{"formula": "Ag2CdSnTe4", "sg": "I-42m", "xc": "r²SCAN+rVV10", "K_0 [GPa]": 44}
{"formula": "Ba5PuS6", "sg": "C2/m", "xc": "r²SCAN+rVV10", "first-neighbor distance r(Pu–S) [Å]": 2.95, "first-neighbor distance r(Ba–S) [Å]": 3.13}
{"formula": "La3Se4", "sg": "I-43d", "measured": "electron–phonon coupling constant = 0.87 (by McMillan's formula, Tc and heat capacity), superconducting temperature = 8.6 K (Th3P4 type, stoichiometric composition)", "xc": "r2SCAN", "electron-phonon coupling parameter λ_ep": 1.56, "Σλ_ν/λ for the three lowest phonon branches (ν = 1–3) [%]": 14, "superconducting transition temperature [K]": 13, "anisotropic T_c [K]": 13, "McMillan superconducting critical temperature [K]": 12, "Allen–Dynes T_c [K]": 13}
{"formula": "CsN3S2O4", "sg": "P21/c", "xc": "r2SCAN", "shear modulus [GPa]": 6.2, "E [GPa]": 16.0, "transverse contraction ratio": 0.28, "mass per unit volume [g/cm^3]": 2.72, "bulk modulus [GPa]": 12.2, "elastic anisotropy index Aᵁ": 0.23}
{"formula": "BaSrInNbO6", "sg": "F-43m", "xc": "r2SCAN", "K_0 [GPa]": 159}
{"formula": "Bi3InS6", "sg": "Cmc21", "case": "neutral bismuth vacancy defect (Vac_Bi) (site 1 of 2), 40-atom cell, from the pure elements", "xc": "r2SCAN", "defect formation energy [eV]": 3.86}
{"formula": "(NH3OH)2TiF6·2H2O", "sg": "P21/c", "xc": "r²SCAN+U+rVV10", "theoretical minimum direct band gap [eV]": 4.43}
{"formula": "Li4CeCu3F12", "sg": "Im-3", "xc": "HSE06", "largest unsigned sphere-projected magnetic moment among cerium sites [μ_B]": 0.96, "largest unsigned sphere-projected magnetic moment among copper sites [μ_B]": 0.57}
{"formula": "ZnTiF6", "sg": "R-3", "case": "substitutional sulfur impurity at the fluorine site (S_F)", "xc": "r²SCAN with HSE06 band edges", "remark": "further charges may be stable", "ZPL position for hole capture by a center of charge -1 [eV]": 4.67, "structural relaxation energy after a defect of charge -1 captures a hole [eV]": 1.39, "mean phonon energy ħω for hole capture at q = -1 [meV]": 57, "Huang–Rhys factor (lower bound) for hole capture in the -1 charge state": 24.3, "crossing-point barrier for nonradiative multiphonon hole capture by the center in charge state -1 [eV]": 1.94, "free-to-bound emission peak (radiative hole capture, initial q = -1) [eV]": 3.28}
{"formula": "TlEuMo2O8", "sg": "P4/nnc", "case": "(201) surface, ending in O (out of Mo2O2) over Tl (out of TlEu), O, half a plane of Mo2O2, O, O, Eu (out of TlEu), O, O, O, Mo2O (out of Mo2O2) and O", "xc": "r2SCAN", "perpendicular relaxation of the outermost oxygen atoms away from the slab's central plane [Å]": 0.09}
{"formula": "BiAsS3", "sg": "P21/c", "xc": "r²SCAN+rVV10", "theoretical minimum direct band gap [eV]": 1.57}
{"formula": "Y3Au3Sb4(211) surface", "sg": "I-43d", "case": "top layer Sb, then Y, from the bulk band edges", "xc": "r2SCAN", "surface electron affinity [eV]": 3.71}
{"formula": "KMoO3", "sg": "Pm-3m", "xc": "r²SCAN+rVV10", "volume per atom [Å³/atom]": 11.9}
{"formula": "La4Ta11VO36", "sg": "P1", "case": "element: O", "xc": "r2SCAN", "surface oxygen vacancy formation energy [eV]": 1.65}
{"formula": "ZrTi2As", "sg": "Cmcm", "xc": "r2SCAN", "bare Drude plasma energy [eV]": 2.75, "lowest principal unscreened plasma frequency [eV]": 2.05, "lowest plasmon energy ħω_pl [eV]": 18.52, "α_s (opaque sample) [%]": 46, "visible light transmittance of a 10 nm film [%]": 26, "spectral width of the hyperbolic regime [eV]": 0.00}
{"formula": "EuRu4B4", "sg": "I41/acd", "xc": "r2SCAN", "principal EFG component V_zz at the Ru site [×10²¹ V/m²]": -5.90, "EFG asymmetry parameter η at the Ru site": 0.49, "modulus of the ruthenium nuclear quadrupole coupling e²Qq/h [MHz]": 65.6, "highest nuclear quadrupole resonance frequency of ruthenium [MHz]": 18.9, "principal EFG component V_zz at the B site [×10²¹ V/m²]": 0.39, "EFG asymmetry parameter η at the B site": 0.78}